Computed values

With PBEsol + SOC, we obtain for NbW₆Mo [#123] a resistivity at 300 K (a) of 6.5 μΩ cm and a resistivity at 300 K (c) of 6.6 μΩ cm. With r2SCAN, we obtain for LaPdHg [#189] a resistivity at 300 K (a) of 66 μΩ cm and a resistivity at 300 K (c) of 34 μΩ cm. Calculations on Sr₂PdAuAs₂ [#187] with r2SCAN yield a resistivity at 300 K (a) of 13 μΩ cm and a resistivity at 300 K (c) of 4600 μΩ cm. Calculations on Lu₃BC₃ [#63] with r2SCAN yield a resistivity at 300 K (a) of 47 μΩ cm, a resistivity at 300 K (b) of 49 μΩ cm and a resistivity at 300 K (c) of 42 μΩ cm. Experiment gives WSi2 (I4/mmm) a resistivity of 14.3 μΩ cm (alpha, tetragonal MoSi2-type, single crystal, in the basal plane, 300 K, four-probe resistivity) and a resistivity of 11.2 μΩ cm (alpha, tetragonal MoSi2-type, single crystal, along c, 300 K, four-probe resistivity). With PBEsol + SOC, we obtain for tetragonal WSi₂ [#139] a resistivity at 300 K (a) of 13 μΩ cm and a resistivity at 300 K (c) of 8.8 μΩ cm. With r2SCAN, we obtain for SrRu₂Ge₂ [#139] a resistivity at 300 K (a) of 26 μΩ cm and a resistivity at 300 K (c) of 33 μΩ cm. Calculations on MgZr4Rh [P4/mmm] with r2SCAN yield a resistivity at 300 K (a) of 36 μΩ cm and a resistivity at 300 K (c) of 92 μΩ cm. With r2SCAN, we obtain for Hf₃Se₂ [#139] a resistivity at 300 K (a) of 20 μΩ cm and a resistivity at 300 K (c) of 280 μΩ cm.